| Formula | Symmetry | Functional | Energy of formation [eV/atom] | measured |
|---|---|---|---|---|
| Pb₃HgSe₂Te₂ | R3̄m | SevenNet-0 (machine-learned potential) | -0.35 | - |
| NbGaF₃ | Pm3̄m | RPA@r²SCAN | -1.67 | - |
| LaCoZn | C2/m | r²SCAN | -0.17 | - |
| SrCeO₃ | Pnma | PBEsol | -3.22 | formation enthalpy = -1687 kJ/mol (298.15 K, solution calorimetry in HCl + KI) |
| La₁₂MgCo₆ | Im3̄ | r²SCAN | -0.01 | - |
| Hf₃Zr₃C₂P₂ | Cm | PBEsol | -1.13 | - |
| CaMg3Ga | P21/m | r²SCAN | -0.21 | - |
| Cs₂O₂ | Immm | r²SCAN+rVV10 | -1.23 | formation enthalpy = -497.87 kJ/mol (298.15 K) |